Task: estimate the PBEsol result for C15 LaNi2 in Fd-3m.
Answer: density 8.996 g/cm³, mean distance to the nearest neighbour 2.705 Å, lattice constant a 7.233 Å and mean distance from the La site to its 16 nearest neighbours 3.032 Å
In the lab, LaNi2 (Fd-3m) shows a = 7.353 Å (diffraction).

Task: estimate the PBE+D3(BJ) result for tetragonal Ag2AlF5 in P4/mmm.
Answer: volume 14.4 Å³/atom

Task: estimate the PBEsol result for tetragonal TaNb3 in P4/mmm.
Answer: bulk modulus 189 GPa

Task: estimate the G0W0 from r2SCAN result for orthorhombic ZnSc2Se4 in Pnma (gap: G0W0, wavelength: 589, thickness: 500).
Answer: computed band gap by G0W0 to which the spectrum is moved 2.58 eV
Experiment gives ZnSc2Se4 (Fd-3m) a band gap of 1.35 eV (powder, diffuse reflectance).

Q: What does PET-OMAD-S (machine-learned potential) give for BaPb2As2 in P-3m1?
A: The volume is 31.6 Å³/atom.

Q: What does r2SCAN give for Ir6PtB3 in R3m?
A: The density is 18.83 g/cm³, the cohesive energy is 6.83 eV/atom and the states at Fermi level is 0.72 per eV per atom.

Q: What does r2SCAN give for orthorhombic CaAlSiO4(OH) in P212121?
A: The hydrostatic piezoelectric coefficient is 0.0 pC/N, the largest piezoelectric shear coefficient is 2.6 pC/N and the largest coupling of a shear thickness vibration is 0.3 %.

Q: What does r2SCAN+D3(BJ) give for the (0001) surface of hcp La (18.2 Å thick film)?
A: The density of states within about 0.2 eV of the Fermi level is 1.904 states/eV per atom.